{"compound": "La5ScIn6", "space_group": "Immm, #71", "method": "r2SCAN", "Im ε_inter at ħω = 3 eV": 11, "Im ε_inter at ħω = 5 eV": 6.0}
{"compound": "CaCu2Al2", "space_group": "P4/nmm, #129", "method": "r2SCAN", "mean net atomic charge of Ca from Bader analysis [e]": 1.39, "mean net atomic charge of Cu from Bader analysis [e]": -1.74, "mean net atomic charge of Al from Bader analysis [e]": 1.04}
{"compound": "InSbTe3", "space_group": "P2/m, #10", "method": "HSE06", "computed bandgap energy [eV]": 0.0}
{"compound": "AgCd2InSe4", "space_group": "I-42m, #121", "system": "In_Cd center", "method": "DD-RSH-CAM", "(+/0) charge transition level above the VBM [eV]": 1.63, "(+/0) charge transition level below the CBM [eV]": 0.01}
{"compound": "CrFe2Ni9", "space_group": "P4/mmm, #123", "method": "r2SCAN", "remark": "doubtful", "atomic volume [Å³ per atom]": 11}
{"compound": "BTe", "space_group": "R-3m, #166", "system": "conduction electrons", "method": "r2SCAN + SOC", "Seebeck coefficient at 900 K and a carrier concentration of 1e+18 cm⁻³ [μV/K]": -734, "Seebeck coefficient at 900 K and a carrier concentration of 1e+19 cm⁻³ [μV/K]": -536, "Seebeck coefficient at 900 K and a carrier concentration of 1e+20 cm⁻³ [μV/K]": -342, "Seebeck coefficient at 900 K and a carrier concentration of 1e+21 cm⁻³ [μV/K]": -165}
{"compound": "Hf2AuGa2", "space_group": "P4/mbm, #127", "method": "r2SCAN", "Im ε_inter at ħω = 0.5 eV": 14, "Im ε_inter at ħω = 0.75 eV": 34, "Im ε_inter at ħω = 1 eV": 22, "Im ε_inter at ħω = 1.25 eV": 23, "Im ε_inter at ħω = 1.5 eV": 21, "Im ε_inter at ħω = 2 eV": 21}
{"compound": "HfVGe", "space_group": "P4/nmm", "method": "r2SCAN", "a [angstrom]": 3.682, "c lattice constant [angstrom]": 7.255, "ρ_calc [g/cm^3]": 10.20, "average nearest-neighbor distance [angstrom]": 2.629, "shortest interatomic distance [angstrom]": 2.578}
{"compound": "Rb2NaSnOF5", "space_group": "I4mm, #107", "method": "r2SCAN", "distance to the convex hull [meV atom⁻¹]": 53, "cohesive energy per atom [eV atom⁻¹]": 4.06, "ρ_calc [g/cm^3]": 4.31, "E_form (SOC) [eV atom⁻¹]": -2.753}
{"compound": "LaMg6Ga2", "space_group": "P4/mmm, #123", "system": "C_i center", "method": "r2SCAN", "E_bind (single C interstitial) [eV]": -0.88, "volume occupied by a single inserted C atom [Å3]": 2.8, "net cell magnetic moment change ΔM for one added C atom [Bohr magnetons]": 0.00}
{"compound": "Na7O2BrCl2", "space_group": "I4/mmm, #139", "method": "r2SCAN", "CBM effective mass [m₀]": 0.39}
{"compound": "Nb10Ge6B", "space_group": "P-31m, #162", "method": "r2SCAN", "Nb 4d orbital occupancy per atom": 4.3, "occupied Nb 4d band center relative to the Fermi level [eV]": -2.73, "Ge 4s orbital occupancy per atom": 1.2, "occupied Ge 4s band center relative to the Fermi level [eV]": -9.76, "Ge 4p orbital occupancy per atom": 2.8, "occupied Ge 4p band center relative to the Fermi level [eV]": -3.80}
{"compound": "Be(0001) on a Te(10-10) substrate", "method": "r2SCAN+rVV10 with HSE06 band edges", "remark": "this method failed a lab check: a barrier's change between two metals on one substrate", "barrier height Φ_Bn [eV]": 0.44, "barrier height Φ_Bp [eV]": -0.03}
{"compound": "Li2CdUS4", "space_group": "P2/m, #10", "method": "r2SCAN", "CBM effective mass [m₀]": 4.20}
{"compound": "Y3Au3Bi4", "space_group": "I-43d, #220", "system": "C_Bi center, under the most favorable growth conditions for the defect", "method": "r2SCAN+rVV10 with HSE06 band edges", "defect formation energy at the valence band maximum (q = +1) [eV]": 4.22, "defect formation energy at the valence band maximum (q = 0) [eV]": 4.43, "defect formation energy at the valence band maximum (q = -1) [eV]": 4.71}
{"compound": "TaNbWAl", "space_group": "P4/mmm, #123", "system": "superlattice, 2/2 stacking", "method": "PET-MAD-S 1.6 (machine-learned potential)", "elastic stiffness constant C44 [GPa]": 80.59, "Hill-averaged Poisson ratio": 0.308, "longitudinal wave speed c_L in a polycrystal [km s⁻¹]": 4.709, "polycrystalline shear wave velocity [km s⁻¹]": 2.479, "θ_D from elastic constants [K]": 322.5}
{"compound": "Ru5Co7", "space_group": "P-6m2, #187", "method": "PBEsol", "remark": "doubtful", "formation enthalpy [eV atom⁻¹]": 0.1}
{"compound": "WAuNi2", "space_group": "I-4m2, #119", "method": "PBEsol", "elastic stiffness constant C13 [GPa]": 205.2, "elastic stiffness constant C33 [GPa]": 368.6, "elastic stiffness constant C44 [GPa]": 112.5, "Hill-averaged Poisson ratio": 0.367}
{"compound": "YPtP", "space_group": "P63/mmc, #194", "method": "r2SCAN", "formation enthalpy [eV atom⁻¹]": -1.5}
{"compound": "calcite-type indium orthoborate", "space_group": "R-3c, #167", "method": "r2SCAN", "atomic volume [Å³ per atom]": 10, "expt.": "volume 10.36 Å³/atom (296 K, diffraction)"}
{"compound": "MnSnO4", "space_group": "I41md, #109", "method": "r2SCAN+U", "asymptotic Curie temperature [K]": -26}
{"compound": "CdSnAs2(110) on InAs(110)", "method": "HSE06", "remark": "not checked against measurements", "band offset VBM(CdSnAs2) − VBM(InAs) [eV]": 0.06, "band offset CBM(CdSnAs2) − CBM(InAs) [eV]": -0.04}
{"compound": "La3ZnAlS7", "space_group": "P63, #173", "method": "r2SCAN", "K/G": 2.05, "longitudinal wave velocity [km s⁻¹]": 4.73, "speed of sound (transverse waves) [km s⁻¹]": 2.57, "mean sound velocity v_m [km s⁻¹]": 2.87, "Debye temperature [K]": 299, "minimum phonon thermal conductivity [W/m-K]": 0.67}
{"compound": "SrCuO2", "space_group": "Cmcm, #63", "method": "r2SCAN", "a [angstrom]": 3.597, "unit-cell edge length b [angstrom]": 16.12, "c lattice constant [angstrom]": 3.931, "ρ_calc [g/cm^3]": 5.336, "average nearest-neighbor distance [angstrom]": 2.035, "minimum distance from Sr to its nearest neighbors [angstrom]": 2.481, "expt.": "a = 3.57, b = 16.32, c = 3.91 Å (300 K, on the paper's own axes), density 5.32 g/cm³ (single crystal, X-ray density)"}
{"compound": "TlCdRhI6", "space_group": "P312, #149", "method": "r2SCAN", "CBM effective mass [m₀]": 0.71}
{"compound": "InGaSSe2", "system": "sheet, two layers, parallel, Se over In", "method": "r2SCAN+D3(BJ)", "adhesion energy between the two layers [J/m^2]": 0.275}
{"compound": "CuPt-ordered GaAlAs2", "space_group": "R3m", "system": "As vacancy, site 3a at 0 0 0.62", "method": "r2SCAN with HSE06 band edges", "remark": "further charges may be stable", "FWHM at 300 K of the luminescence from electron capture by a centre of charge +1 [eV]": 0.37}
{"compound": "HfTa2Te6", "space_group": "C2/m, #12", "method": "r2SCAN+D3(BJ)", "density of electronic states g(E) within roughly 0.4 eV on either side of the Fermi level [states/eV per atom]": 0.491}
{"compound": "diamond cubic Si", "space_group": "Fd-3m", "system": "C on Si's site next to a vacancy of Si", "method": "HSE06", "association energy for C_Si⁰ + v_Si⁺ -> (C_Si–v_Si)⁺ (positive means attraction) [eV]": 0.43, "association energy for C_Si⁰ + v_Si⁰ -> (C_Si–v_Si)⁰ (positive means attraction) [eV]": 0.37, "association energy for C_Si⁰ + v_Si⁻ -> (C_Si–v_Si)⁻ (positive means attraction) [eV]": 0.49}
{"compound": "ordered Ge0.5Si0.5O2", "space_group": "I-4, #82", "method": "r2SCAN", "clamped-ion dielectric permittivity ε(∞)": 2.38, "frequency of the softest optical mode at the Brillouin-zone center [cm-1]": 154, "highest zone-centre phonon wavenumber with the longitudinal-optical (LO) correction [cm-1]": 1115, "average frequency of the IR-active modes [cm-1]": 330}
{"compound": "Bi2PdO4", "space_group": "P4/ncc, #130", "system": "(111)-oriented surface", "method": "r2SCAN", "surface energy per unit area [J/m^2]": 0.6}
{"compound": "NbSb2(10-1)/NbGa3(101)", "method": "r2SCAN+rVV10", "work of interfacial separation [J/m^2]": 2.53, "shortest interfacial contact distance [angstrom]": 2.77, "ΔΦ (NbSb2 relative to NbGa3) [eV]": 0.294}